First-principles data

According to SevenNet-0 (machine-learned potential), Nb₄ZnC₂S [P6̄m2] has a lowest zone-centre optic mode frequency (negative when imaginary) of 46.02 cm⁻¹.
According to r2SCAN+rVV10 with HSE06 band edges, a Rh(100)/4H SiC(101̄0) Schottky contact (remark: this method failed a lab check: a barrier's change between two metals on one substrate) has an E_c − E_F at the interface of 2.01 eV and an E_F − E_v at the interface of 1.13 eV.
According to DFT (r2SCAN), TaV₅Mn₆ [Cmmm] has a formation energy per atom of -0.16 eV atom⁻¹.
At the rVV10 level, LuHBr [R-3m] (remark: without LO-TO splitting) shows a maximum zone-center phonon frequency (no LO-TO splitting) of 1127 cm⁻¹.
At the DFT (r2SCAN) level, Li2PdO2 [Immm] shows an electron effective mass along the a axis of 0.59 m₀, an electron effective mass along c of 0.87 m₀ and an effective mass of electrons along the crystallographic b axis of 4.9 m₀.
At the DFT (r2SCAN) level, rocksaline MgMoN₂ shows a compressive thermal stress along a per unit temperature rise in a fixed cell at 300 K of 4.3 MPa/K, a compressive thermal stress along b per unit temperature rise in a fixed cell at 300 K of 4.3 MPa/K and a compressive thermal stress along c per unit temperature rise in a fixed cell at 300 K of 4.2 MPa/K.
At the hybrid DFT (HSE06) level, CuNi₂Fe₃(PO₄)₆ [R3] shows a calculated band gap in one spin channel of 3.54 eV.
When the interface of SrTiO3 with BaTiO3 is measured, the valence band offset is 0 eV (in size). According to r2SCAN+rVV10 with HSE06 band edges, the rhombohedral BaTiO₃(112̄0)/SrTiO₃(110) interface has a ΔE_v (BaTiO₃ relative to SrTiO₃) of -0.180 eV and a ΔE_c (BaTiO₃ relative to SrTiO₃) of 0.151 eV.
At the DFT (r2SCAN) level, the 99Ru Mössbauer spectrum of Nb2Ru5GaB2 [P4/mbm] shows an average Mössbauer isomer shift (IS) referenced to ruthenium metal of -0.22 mm/s.
According to hybrid DFT (HSE06), Na3Al2(PO4)3 [Ia-3d] has a calculated energy gap of 7.55 eV.
According to r2SCAN+rVV10, cubic perovskite CsSrCl₃ has a Pugh's ratio B/G of 2.04, a longitudinal acoustic velocity of 3.67 km/s, a shear sound velocity of 2.00 km/s, a mean sound speed of 2.23 km/s, a Debye temp. of 202 K and a κ_min of 0.39 W m-1 K-1.
Experimentally, NiS2 (Pa-3) has a band gap of 0.3 eV (vaesite, 300 K, approximate value). According to hybrid DFT (HSE06), cubic NiS₂ has a calculated energy gap of 2.25 eV.
At the r2SCAN+rVV10 level, Rb4Cl3F [Cmmm] shows an energy above the hull (EAH) of 46 meV per atom, a cohesive energy of the solid of 3.41 eV atom⁻¹ and a ρ of 3.06 g cm⁻³.
According to DFT (r2SCAN), Ti9W4Co [P63/mmc] has an atomic volume of 16.9 Å³/atom.
According to r2SCAN + spin-orbit coupling, CrNi₂Pd [P4/mmm] has a Ni orbital magnetic moment (spin quantization axis along c) of 0.027 Bohr magnetons, a Pd orbital magnetic moment (spin quantization axis along c) of 0.008 Bohr magnetons, a m_L(Ni) with spins along the a direction of 0.023 Bohr magnetons and a m_L(Pd) with spins along the a direction of 0.007 Bohr magnetons.
At the HSE06 + spin-orbit coupling level, conduction electrons in Sr₂SnO₄ [Cmce] shows a highest power factor normalised by the relaxation time at 300 K of 2.6 ×10¹⁰ W/(m K² s), a highest power factor normalised by the relaxation time at 600 K of 7.2 ×10¹⁰ W/(m K² s) and a highest power factor normalised by the relaxation time at 900 K of 13 ×10¹⁰ W/(m K² s).
At the Meep, on r2SCAN level, ZnCr₅Se₈ [C2/m] (gap: HSE06, wavelength: 365, period: 100, width: 30, height: 150) shows a polarization extinction ratio (PER) of the wire grid at 365 nm of 22.9 dB and a wire-grid polarizer transmittance at 365 nm of 68 %.
According to DFT-PBEsol, LiAcBi [P6̄m2] has a formation energy per atom of -0.75 eV atom⁻¹.
At the r2SCAN+rVV10 shifted to the HSE06 gap level, Am(NO₃)(SO₄)·3H₂O [P2₁/m] shows a direct absorption onset at α = 1 μm⁻¹ of 3.52 eV, a calculated energy difference ΔE (absorption onset minus band gap) of 0.00 eV, a direct absorption onset at α = 10 μm⁻¹ of 7.80 eV, a direct contribution to the absorption coefficient at 589 nm of 0.00 per μm and an ideal PCE at 0.5 μm absorber thickness (direct transitions only) of 0.7 %.
At the hybrid DFT (HSE06) level, Al2VS4 [C2/m] shows a calculated lowest direct bandgap of 3.05 eV.
According to DFT (r2SCAN), SrMgSn3 [I-4m2] has a ⟨ε_2^inter⟩ (800–2500 nm) of 29.
At the DFT-PBEsol level, Zn2GeO4 [I-42d] shows a lowest zone-centre optic mode frequency (negative when imaginary) of 88.86 cm⁻¹, an average lattice thermal conductivity at 300 K of 8.795 W m-1 K-1, a phonon thermal conductivity κ_ph in the plane normal to c at 300 K of 8.489 W m-1 K-1, a lattice contribution to the c-axis thermal conductivity at 300 K of 9.409 W m-1 K-1 and a Tr(κ_L)/3 at 300 K with zero isotopic mass variance of 8.969 W m-1 K-1.
When NaH2N (Fddd) is measured, the highest zone-centre phonon is 3258 cm⁻¹ (powder, 295 K, Raman spectroscopy). At the DFT (LDA) level, NaH₂N [P4̄2₁m] (remark: without LO-TO splitting) shows a maximum zone-center phonon frequency (no LO-TO splitting) of 3182 cm⁻¹.
According to r2SCAN+rVV10, AgCd2GaSe2S2 [Cm] has a shear modulus μ of 15.2 GPa, a tensile modulus of 41.5 GPa, a Poisson's ratio ν of 0.37, a ρ of 5.26 g cm⁻³, a bulk modulus of 51.9 GPa and a universal anisotropy index A^U of 0.56.
According to DFT (r2SCAN), Ag₄MoO₄ [P2/c] (ISPIN = 1) has an atomic volume of 14.0 Å³/atom.
At the DFT (r2SCAN) level, TiPtZn [P6̄2m] shows a bare conduction-electron plasma energy E_p of 2.96 eV, a lowest bare plasma energy over all polarisations of 2.42 eV, an energy of the lowest plasmon mode of 13.37 eV, a plasmonic figure of merit −ε′/ε″ at 633 nm of 0.01, a solar energy absorption of an opaque layer of 43 % and a light transmittance τ_v of a 10 nm layer of 20 %.
According to DFT (r2SCAN), SrGaSbO [P63mc] has a r2SCAN band gap before spin-orbit correction of 1.40 eV.
At the r2SCAN+U level, SrMo₃(BO₃)₄ [P1] shows an atomic volume of 11.2 Å³/atom.
Experiment gives unstrained GaS (P63/mmc) a refractive index of 2.715 (at 633 nm). Experiment gives unstrained GaS (beta, hexagonal layered, P63/mmc) an electronic permittivity of 6.54 (single crystal, in the basal plane, 300 K, refractive index dispersion from transmission and reflection). At the DFT-PBEsol level, GaS [Pnnm] (ε_[100] = +1%, uniaxial) shows a lowest zone-centre optic mode frequency (negative when imaginary) of 62.52 cm⁻¹, an average ε_∞ of 7.333 and a n_avg (long-wavelength limit, mean over directions) of 2.708.
According to DFT (r2SCAN), LaYRhIr [F4̄3m] has a D(E_F) of 0.43 per eV per atom.
According to DFT (r2SCAN), SrIr2Zn5 [Immm] has a shear modulus μ of 26.1 GPa, a tensile modulus of 66.7 GPa, a Poisson's ratio ν of 0.28, a ρ of 8.67 g cm⁻³, a bulk modulus of 49.2 GPa and a universal anisotropy index A^U of 1.2.
According to DFT (r2SCAN), Y₂NiGa₁₂ [P4/nbm] has a worst-axis ρ_0λ of 54.8 ×10⁻¹⁶ Ω m².